First-principles data

We ran GGA-PBEsol on LiRh2Ga (space group Fm-3m) (on the lattice of LiRh2Al) (remark: without LO-TO splitting) and found that its top optical phonon is 458 cm-1.
When the silver ruthenium fluoride AgRuF₅ (space group No. 15) is calculated with r²SCAN (remark: has imaginary modes; without LO-TO splitting), the top optical phonon is 629 cm-1.
When the barium lutetium oxide BaLu₂O₄ (space group No. 63) is calculated with r²SCAN (remark: without LO-TO splitting), the top optical phonon is 599 cm-1.
When the cesium silver chloride Cs₂AgCl₇ (space group No. 139) (+2.4% uniaxial strain along [001]) is calculated with GGA-PBEsol (remark: without LO-TO splitting), the top optical phonon is 356 cm-1.
When the Ti-Ta-Cr compound TiTa₄Cr₅ (space group No. 123) is calculated with PET-OMat-S (machine-learned potential) (remark: without LO-TO splitting), the top optical phonon is 269 cm-1.
When Cs₂OsZnC₆N₆ (space group No. 225) is calculated with GGA-PBEsol (remark: without LO-TO splitting), the top optical phonon is 2157 cm-1.
When the strontium lead selenide Sr₄PbSe₅ (space group No. 139) is calculated with SevenNet-l3i5 (machine-learned potential) (remark: without LO-TO splitting), the top optical phonon is 155 cm-1.
We ran PET-OMAD-S (machine-learned potential) on the tin zinc selenide Sn₄ZnSe₅ (space group No. 79) (remark: without LO-TO splitting) and found that its top optical phonon is 150 cm-1.
When InBi (space group P4/nmm) (+0.75% shear strain between [100] and [001]) is calculated with r²SCAN (remark: doubtful: it relaxed to a cell whose proportions differ from the given one's by over 8%; without LO-TO splitting), the top optical phonon is 137 cm-1.
When the Mg-Pt-Ag compound Mg₆Pt₂Ag (space group No. 164) is calculated with GGA-PBEsol (remark: without LO-TO splitting), the top optical phonon is 317 cm-1.
When Bi(AsF₆)F₂ (space group No. 11) is calculated with r2SCAN+rVV10 (remark: has imaginary modes; without LO-TO splitting), the top optical phonon is 754 cm-1.
When Al7NAs6 (space group R3) is calculated with GGA-PBEsol (remark: without LO-TO splitting), the top optical phonon is 562 cm-1.
We ran r²SCAN on KNaSiF₆ (space group No. 62) (remark: has imaginary modes; without LO-TO splitting) and found that its top optical phonon is 820 cm-1.
When SrAu2SnS4 (space group I222) is calculated with r2SCAN+rVV10 (remark: without LO-TO splitting), the top optical phonon is 347 cm-1.
When AlIn₂Se₂S₂ (space group No. 12) is calculated with GGA-PBEsol (remark: without LO-TO splitting), the top optical phonon is 272 cm-1.
We ran r²SCAN on ordered Cd₀.₅Mg₀.₅Se₀.₂₅Te₀.₇₅ (space group No. 156) (+4.5% shear strain between [1-100] and [11-20]) (remark: without LO-TO splitting) and found that its top optical phonon is 274 cm-1.
When SrCa2F6 (space group P-31m) (-0.8% biaxial strain in the (0001) plane) is calculated with HSE (remark: without LO-TO splitting), the top optical phonon is 389 cm-1.
We ran GGA-PBEsol on Ni2AuPb (space group P4/mmm) (remark: without LO-TO splitting) and found that its top optical phonon is 192 cm-1.
Experimentally, Gd3Ga5O12 (Ia-3d) has a highest zone-centre phonon of 740.4 cm⁻¹ (295 K, Raman). We ran r²SCAN on GGG (Gd₃Ga₅O₁₂) (remark: without LO-TO splitting) and found that its top optical phonon is 734 cm-1.
We ran HSE06+D3(BJ) on ZrPt₂S₂Se₄ (space group No. 12) (remark: without LO-TO splitting) and found that its top optical phonon is 328 cm-1.
When K₅AgO₂Po (space group No. 123) is calculated with WC (remark: without LO-TO splitting), the top optical phonon is 527 cm-1.
We ran MACE-MPA-0 (machine-learned potential) on Sn₇Se₄Te₃ (space group No. 160) (remark: without LO-TO splitting) and found that its top optical phonon is 149 cm-1.
When the lanthanum zinc aluminum germanide LaZn₂AlGe (space group No. 44) is calculated with GGA-PBEsol (remark: without LO-TO splitting), the top optical phonon is 282 cm-1.
We ran r²SCAN on the bismuth tantalum oxide Bi₂₄Ta₂O₄₁ (space group No. 16) (remark: without LO-TO splitting) and found that its top optical phonon is 830 cm-1.
We ran r2SCAN+rVV10 on Ca₃Cu₂O₄Br₂ (space group No. 139) (remark: without LO-TO splitting) and found that its top optical phonon is 617 cm-1.
When D022 TaAl₃ (+2% biaxial strain in the (001) plane) is calculated with HISS+SOC (remark: without LO-TO splitting), the top optical phonon is 345 cm-1.
When VClBr₃ (space group No. 31) (at 2 GPa) is calculated with rVV10 (remark: without LO-TO splitting), the top optical phonon is 452 cm-1.
When the tantalum silicide Ta₂Si (space group No. 140) is calculated with r²SCAN (remark: without LO-TO splitting), the top optical phonon is 437 cm-1.
When Lu₂AsTe (space group No. 194) is calculated with GGA-PBEsol (remark: without LO-TO splitting), the top optical phonon is 208 cm-1.
When ilmenite-type MgSnO₃ is calculated with PBE0 (remark: without LO-TO splitting), the top optical phonon is 651 cm-1.
When Cs₂ZnI₃Cl (space group No. 71) is calculated with PET-MAD-S 1.6 (machine-learned potential) (remark: without LO-TO splitting), the top optical phonon is 135 cm-1.
When Ga3AlN2P2 (space group Cm) is calculated with r²SCAN (remark: without LO-TO splitting), the top optical phonon is 571 cm-1.